| compound | space group | system | observed | functional | remark | result |
|---|---|---|---|---|---|---|
| FeGa | Pm-3m | constrained to the FeAl lattice | - | mTASK | - | net spin moment 1.20 Bohr magnetons per atom |
| HgZnTe2 | P-4m2 | - | - | r²SCAN+rVV10 shifted to the HSE06 gap | - | RI at 589 nm (polarization ⊥ c) 3.51; index of refraction for c-polarized light (589 nm) 3.54 |
| hexagonal Ga2S3 | P61 | - | - | r²SCAN | signs depend on the cell's orientation | piezoelectric constant d14 1.7 pC/N; piezoelectric constant d15 3.4 pC/N; piezoelectric constant d31 -2.0 pC/N; piezoelectric constant d33 1.3 pC/N |
| Ag2CdSiSe4 | I-42m | - | - | HSE06 | - | calculated Eg 1.40 eV |
| AgTiF6 | P-1 | at 300 K | - | r²SCAN | - | a-axis κph within one 100 nm crystallite 1.9 W/(m K); lattice thermal conductivity κL of an individual 100 nm crystallite along the b axis 1.6 W/(m K); c-axis lattice thermal conductivity of a single 100 nm grain 1.9 W/(m K) |
| Sc5Pt4In | P4/mmm | - | - | r²SCAN | - | hyperbolic bandwidth 0.00 eV; absorptive part ε2 of the interband dielectric function averaged from 800 to 2500 nm 17 |
| BiInS2 | R-3m | electrons in the conduction band | - | HSE06 + SOC | - | largest ratio of power factor to scattering time at 600 K 0.29 ×10¹⁰ W/(m K² s); largest ratio of power factor to scattering time at 900 K 0.72 ×10¹⁰ W/(m K² s) |
| LaYIrGe2 | C2/m | - | - | r²SCAN | - | mean Bader basin volume V_Bader of La 21.9 Å^3; mean Bader basin volume V_Bader of Y 16.9 Å^3; mean Bader basin volume V_Bader of Ir 26.9 Å^3; mean Bader basin volume V_Bader of Ge 24.8 Å^3 |
| Ba2SrBi2 | Ibam | - | - | r²SCAN+rVV10 | - | energy above the convex hull 62 meV atom⁻¹; cohesive energy (E_coh) 3.39 eV/atom; D_calc 5.64 g/cc; ΔHf (incl. SOC) -1.081 eV/atom |
| Mo5Ge3C | P63/mcm | neutral vacant germanium site, simulation box of 36 atoms | - | r²SCAN | - | average DOS within approximately ±0.4 eV of the Fermi level 0.749 states/eV per atom |
| Sc6Sn2Sb | P-62m | - | - | r²SCAN | - | absorptive part ε2 of the interband dielectric function averaged from 800 to 2500 nm 21 |
| LaNiO3 | R-3c | - | bulk modulus 188 GPa (powder, room-temperature measurement) | r²SCAN | - | B0 186 GPa |
| CoRhSb2 | P-3m1 | - | - | HSE06 | - | magnitude of the largest Co magnetic moment within atomic spheres 1.65 μ_B; magnitude of the largest Rh magnetic moment within atomic spheres 0.12 μ_B |
| NaTeO2Br | P21/m | - | - | r²SCAN | - | electron m* (∥ b) 0.46 m₀; electron effective mass at 2° from the c axis 2.5 m₀; mn* at 2° to the bc-plane normal 23 m₀ |
| YAs3S6 | P21/m | - | - | r²SCAN+rVV10 shifted to the HSE06 gap | - | refractive index for 589 nm light polarised at an angle of 30° to the a-axis 3.06; n (λ = 589 nm, E at 44° to c) 3.81; refractive index n along [010] at λ = 589 nm 4.07 |
| ScAu2Zn2Ga | P-3m1 | - | - | r²SCAN | - | interband part of Im ε(ω) at a photon energy of 3 eV 11; interband part of Im ε(ω) at a photon energy of 5 eV 6.7 |
| SrLaGe4 | I-4m2 | - | - | r²SCAN | - | Sr 4d contribution to N(EF) in states per eV per Sr atom 0.17; La 5d contribution to N(EF) in states per eV per La atom 0.50; La 4f contribution to N(EF) in states per eV per La atom 0.13; Ge 4s contribution to N(EF) in states per eV per Ge atom 0.069; Ge 4p contribution to N(EF) in states per eV per Ge atom 0.21 |
| HgGa4P4Se | R3m | - | - | HSE06 + SOC | - | undoped conductivity σ divided by scattering time τ at 900 K 0.00032 ×10¹⁸ per Ω m s |
| Ta3NiRu2 | Cmmm | - | - | r²SCAN | - | free-carrier plasma frequency 2.85 eV; Fermi velocity vF (rms) 3.00 ×10⁵ m/s; resistivity–mean free path product (ρλ) 20.0 ×10⁻¹⁶ Ω m²; lowest plasma frequency ωp 2.10 eV; largest principal value of ωp 3.43 eV; ρλ along the most favorable axis 14.2 ×10⁻¹⁶ Ω m² |
| Hf3Cu | P4/mmm | - | - | r²SCAN | - | formation energy per atom -0.07 eV/atom |
| BaSrAl4O8 | Imm2 | - | - | r²SCAN | - | modulus of rigidity 53.1 GPa; Young's modulus (Y) 133 GPa; Poisson's ratio (μ) 0.26; D_calc 3.95 g/cc; inverse volume compressibility 90.0 GPa; elastic anisotropy index Aᵁ 0.08 |
| lanthanum niobate | I41/a | - | LaNbO4 (monoclinic fergusonite, C2/c): band gap 4.35 eV (powder, UV-vis diffuse reflectance) | evGW@r²SCAN | - | calculated direct gap Eg,dir 7.041 eV |
| SrIr2GaGe | P4/nmm | - | - | r²SCAN | - | absolute value of eQV_zz/h at the gallium nucleus 5.13 MHz; max. NQR freq. (Ga) 2.56 MHz; Vzz(Ge) -4.12 ×10²¹ V/m²; ηQ(Ge) 0.00; absolute value of eQV_zz/h at the germanium nucleus 19.5 MHz; max. NQR freq. (Ge) 3.26 MHz |
| Tl3Zn2NiF9 | P-3m1 | - | - | r²SCAN+U | - | energy above the convex hull 1 meV atom⁻¹; D_calc 7.76 g/cc; ΔHf (incl. SOC) -2.258 eV/atom |
| a-In16Se73S11 (at.%) | - | - | - | r²SCAN+rVV10 | a learned potential made the glass | harmonic heat capacity at 500 K 0.308 J g⁻¹ K⁻¹; harmonic heat capacity at 600 K 0.310 J g⁻¹ K⁻¹ |
| Ba4CoTi2O10 | Cmce | - | - | r²SCAN+U | has imaginary modes; without LO-TO splitting | highest phonon wavenumber at q = 0 (without LO–TO splitting) 800 1/cm |
| zircon-type praseodymium orthovanadate | - | - | - | r²SCAN | - | ωLO,max 951 1/cm |
| LiCd2GaSe4 | I-4 | - | - | r²SCAN+rVV10 | - | bandgap pressure coefficient αP 67.8 meV/GPa; calculated hydrostatic deformation potential of the gap (dE_g/dlnV) -3.20 eV; calculated direct band gap deformation potential ∂Eg,dir/∂ln V -3.20 eV; inverse volume compressibility 47.3 GPa |
| Hf2ZrSnN | Cmcm | - | - | r²SCAN | - | D_calc 10.85 g/cc; energy relative to competing phases 49 meV atom⁻¹; cohesive energy (E_coh) 6.34 eV/atom; DOS at the Fermi level 0.46 per eV per atom |
| Ba4AgInO | Cmcm | - | - | r²SCAN | - | formation energy per atom -0.98 eV/atom |
| Nb2Ni3Al | P63/mmc | - | - | r²SCAN | metallic, and in good metals electrons carry most of the heat | ratio of bulk to shear moduli (K/G) 2.06; longitudinal wave speed cL 6.35 km/s; shear-wave speed cs 3.44 km/s; Debye velocity 3.84 km/s; T_Debye 482 K; minimum phonon thermal conductivity 1.3 W/(m K) |
| Ga7BN8 | Cm | nitrogen-on-gallium antisite, 4b site (0.27, 0.25, 0.51) | - | HSE06 | further charges may be stable | relaxation energy for electron capture in charge state +1 0.70 eV; mean energy of the phonons coupled to electron capture by a center of charge +1 73 meV; lower limit of the Huang-Rhys parameter for electron capture at q = +1 9.6 |